Computed values

DFT (PBEsol) predicts that mercury(II) selenide [No. 59] has a unit-cell parameter a of 4.338 Å, a cell length b of 13.58 Å, a unit-cell edge length c of 6.414 Å, a density of 7.372 g/cm^3 and a nearest-neighbor distance averaged over all atoms of 2.624 Å. In the lab, HgSe (tiemannite, F-43m) shows a density of 8.24 g/cm³ (calculated from X-ray cell). r2SCAN+D3(BJ) gives iodine(I) fluoride [No. 63] (remark: doubtful) a unit-cell parameter a of 7.349 Å, a cell length b of 4.198 Å and a density of 4.197 g/cm^3. DFT (PBEsol) predicts that TiMnFe2Ir2Al2 [No. 115] has a unit-cell parameter a of 4.150 Å, a unit-cell edge length c of 5.884 Å, a density of 10.70 g/cm^3 and a nearest-neighbor distance averaged over all atoms of 2.533 Å. r2SCAN meta-GGA gives In4GaP3Sb2 [R3m] a unit-cell parameter a of 4.293 Å, a unit-cell edge length c of 53.11 Å, a density of 5.085 g/cm^3, a nearest-neighbor distance averaged over all atoms of 2.588 Å, a d_min(Sb–first shell) of 2.649 Å and a longest Sb–neighbour distance in the first coordination sphere of 2.821 Å. r2SCAN meta-GGA predicts that L12 Pt3Sn [Pm-3m] has a unit-cell parameter a of 4.025 Å, a density of 17.92 g/cm^3, a nearest-neighbor distance averaged over all atoms of 2.846 Å and an average distance from Pt to its 12 nearest neighbors of 2.846 Å. When it is measured, a = 3.993 Å (ordered Cu3Au type). r2SCAN meta-GGA gives Ti3TaC2N2 [R-3m] a unit-cell parameter a of 3.056 Å, a unit-cell edge length c of 29.90 Å, a density of 7.756 g/cm^3, a nearest-neighbor distance averaged over all atoms of 2.146 Å and a shortest interatomic contact of 2.132 Å. r2SCAN+D3(BJ) gives In2SSe2 [P-3m1] a unit-cell parameter a of 3.905 Å, a unit-cell edge length c of 9.404 Å, a density of 5.612 g/cm^3 and a nearest-neighbor distance averaged over all atoms of 2.672 Å. HSE06 hybrid DFT predicts that Mg4ZnSeTe4 [Cm] has a unit-cell parameter a of 14.76 Å, a cell length b of 4.450 Å, a unit-cell edge length c of 10.90 Å, a density of 3.999 g/cm^3, a nearest-neighbor distance averaged over all atoms of 2.669 Å and a β (conventional cell) of 119.3 degrees. DFT (PBEsol) predicts that UAuCu4 [No. 216] (remark: not the ground state) has a unit-cell parameter a of 7.020 Å, a density of 13.23 g/cm^3 and a nearest-neighbor distance averaged over all atoms of 2.613 Å. When it is measured, a = 7.079 Å (AuBe5 type, annealed 8 days at 727 C, X-ray diffraction). r2SCAN meta-GGA predicts that TaMoRh2 [No. 123] (at 5 gigapascals) has a unit-cell parameter a of 2.773 Å, a unit-cell edge length c of 23.14 Å, a density of 13.52 g/cm^3, a nearest-neighbor distance averaged over all atoms of 2.737 Å, a d_min(Ta–first shell) of 2.765 Å and a longest Ta–neighbour distance in the first coordination sphere of 2.790 Å. r2SCAN0 predicts that fluorite-type AuIn2 has a unit-cell parameter a of 6.510 Å. When it is measured, a = 6.51 Å (CaF2 type). r2SCAN meta-GGA predicts that Rh3Ga [No. 69] has a unit-cell parameter a of 5.445 Å, a cell length b of 5.443 Å, a unit-cell edge length c of 7.418 Å, a density of 11.44 g/cm^3, a nearest-neighbor distance averaged over all atoms of 2.673 Å and an average distance from Ga to its 12 nearest neighbors of 2.689 Å. r2SCAN meta-GGA gives Fe3Co4Ni5 [No. 10] a unit-cell parameter a of 4.962 Å, a cell length b of 3.547 Å and a unit-cell edge length c of 7.787 Å. r2SCAN meta-GGA predicts that FeAuSb4 [No. 10] (under biaxial strain of +1.5% in the (001) plane) has a unit-cell parameter a of 5.459 Å, a cell length b of 3.974 Å, a unit-cell edge length c of 6.489 Å, a density of 8.728 g/cm^3, a nearest-neighbor distance averaged over all atoms of 2.553 Å and a d_min(Fe–first shell) of 2.451 Å. HSE06+D3 predicts that α-manganese(II) molybdate [No. 12] (remark: D3 may have made this false) has a unit-cell parameter a of 10.442 Å, a cell length b of 9.452 Å, a unit-cell edge length c of 7.105 Å and an interaxial angle β of 106.29 degrees. As measured, it has a = 10.469, b = 9.516, c = 7.143 Å (single crystal, single-crystal X-ray diffraction, on the paper's own axes). DFT (PBEsol) gives Sc replacing Hf (3-fold site) in Cr2Hf2C3 [No. 160] (25% Sc-doped) (remark: doubtful) a unit-cell parameter a of 3.142 Å, a unit-cell edge length c of 27.72 Å, an avg. dopant–NN distance (3 neighbors) of 2.193 Å and a ΔV/V (per-atom volumes) of 0.389 %. r2SCAN+D3(BJ) gives TaNbAgS4 [No. 156] a unit-cell parameter a of 3.353 Å, a unit-cell edge length c of 13.36 Å, a density of 6.507 g/cm^3, a nearest-neighbor distance averaged over all atoms of 2.445 Å and an average spacing between adjacent layers of 13.36 Å. r2SCAN meta-GGA predicts that Ga2AlN3 [No. 119] (at 5 gigapascals) has a unit-cell parameter a of 3.132 Å, a unit-cell edge length c of 13.24 Å, a density of 5.329 g/cm^3, a nearest-neighbor distance averaged over all atoms of 1.906 Å, a d_min(Al–first shell) of 1.879 Å and a longest Al–neighbour distance in the first coordination sphere of 1.879 Å. r2SCAN+rVV10 gives Heusler Ni2TiGa [Fm-3m] a unit-cell parameter a of 5.815 Å. In the lab, it shows a = 5.88 Å (diffraction). r2SCAN meta-GGA gives Zn replacing Au (site 1 of 3) in Mg4YAu5 [No. 123] (1 out of 20) (remark: doubtful: the k-mesh, or the interpolation on it, may be too coarse) a unit-cell parameter a of 3.337 Å and a unit-cell edge length c of 16.69 Å. r2SCAN meta-GGA predicts that In5BAs6 [No. 6] (under biaxial strain of +1% in the (001) plane) has a unit-cell parameter a of 7.319 Å, a cell length b of 4.212 Å, a unit-cell edge length c of 10.18 Å, a density of 5.477 g/cm^3, a nearest-neighbor distance averaged over all atoms of 2.463 Å and a d_min(In–first shell) of 2.584 Å. r2SCAN meta-GGA predicts that Ag2Al [No. 65] has a unit-cell parameter a of 4.188 Å, a cell length b of 12.48 Å, a unit-cell edge length c of 3.779 Å, a density of 8.165 g/cm^3, a nearest-neighbor distance averaged over all atoms of 2.784 Å and a d_min(Al–first shell) of 2.771 Å. Experimentally, Ag2Al (Mg type (hP2), P63/mmc) has a density of 8.12 g/cm³. SCAN gives Pd2MnSn [Fm-3m] a unit-cell parameter a of 6.368 Å. Experimentally, Pd2MnSn (Fm-3m) has a = 6.383 Å (polycrystal, X-ray diffraction). r2SCAN meta-GGA gives gillardite (H6Cu3NiO6Cl2) a unit-cell parameter a of 6.853 Å and a unit-cell edge length c of 13.74 Å. r2SCAN meta-GGA predicts that beryllium diphosphide [No. 15] has a unit-cell parameter a of 10.05 Å, a cell length b of 10.05 Å, a unit-cell edge length c of 7.917 Å and a β (conventional cell) of 108.4 degrees. DFT (PBE) gives Cs2MgGe3Se8 [No. 19] a unit-cell parameter a of 7.811 Å, a cell length b of 13.889 Å and a unit-cell edge length c of 18.067 Å. In experiments on it, a = 7.663, b = 12.724, c = 17.772 Å (293 K, diffraction, on the paper's own axes). HSE06+D3 predicts that C18Br2F10N2S2 [No. 14] (at 4 gigapascals) has a unit-cell parameter a of 9.534 Å, a cell length b of 14.45 Å, a unit-cell edge length c of 6.061 Å, a density of 2.656 g/cm^3, a nearest-neighbor distance averaged over all atoms of 1.384 Å and a d_min(F–first shell) of 1.323 Å. r2SCAN meta-GGA predicts that anti-rutile dititanium nitride has a unit-cell parameter a of 4.944 Å and a unit-cell edge length c of 3.028 Å. In the lab, Ti2N (P42/mnm) shows a = 4.946, c = 3.03 Å (β, TiO2 type). vdW-DF2 gives C14 TiMn2 a unit-cell parameter a of 4.807 Å and a unit-cell edge length c of 7.959 Å. Experimentally, TiMn2 (P63/mmc) has a = 4.826, c = 7.924 Å (MgZn2 type (C14)). DFT (PBEsol) predicts that Cu2Ga2Te3S [C2] has a unit-cell parameter a of 12.87 Å, a cell length b of 5.816 Å, a unit-cell edge length c of 5.803 Å, a density of 5.801 g/cm^3, a nearest-neighbor distance averaged over all atoms of 2.388 Å and a β (conventional cell) of 116.1 degrees. r2SCAN meta-GGA predicts that La replacing Sc (site 2 of 4) in Sr3Sc4O9 [No. 146] (1 out of 8) has a unit-cell parameter a of 5.749 Å, a unit-cell edge length c of 23.91 Å, an avg. dopant–NN distance (6 neighbors) of 2.395 Å and a ΔV/V (per-atom volumes) of 4.098 %. r2SCAN meta-GGA predicts that SrCaPdGa [No. 38] has a unit-cell parameter a of 4.339 Å, a cell length b of 4.451 Å, a unit-cell edge length c of 11.46 Å, a density of 4.559 g/cm^3 and a nearest-neighbor distance averaged over all atoms of 2.842 Å.